## ScNbH<sub>4</sub> (scandium niobium hydride) (P4/mmm)
DFT-r2SCAN results
average partial charge on scandium by Bader partitioning: 1.64 e
average partial charge on niobium by Bader partitioning: 1.24 e
average partial charge on hydrogen by Bader partitioning: -0.72 e

## gamma′-Ni3Al (Pm-3m)
r2SCAN, Reuss's bound at 300 K results
B<sub>0</sub>: 193 GPa
experiment: bulk modulus = 173.9 GPa (single crystal)

## C<sub>8</sub>H<sub>7</sub>NO<sub>2</sub>S (P2<sub>1</sub>/c)
r2SCAN+rVV10 shifted to the HSE06 gap results
refractive index n (λ → ∞): 1.76
ion-clamped dielectric constant: 3.11
n at 589 nm: 1.81
static electronic birefringence: 0.188
birefringence at 589 nm: 0.225
Abbe value: 22

## Ca<sub>3</sub>Pd<sub>2</sub>O<sub>6</sub> (calcium palladium oxide) (C2/c)
DFT-r2SCAN results
total magnetic moment per atom: 0.00 Bohr magnetons per atom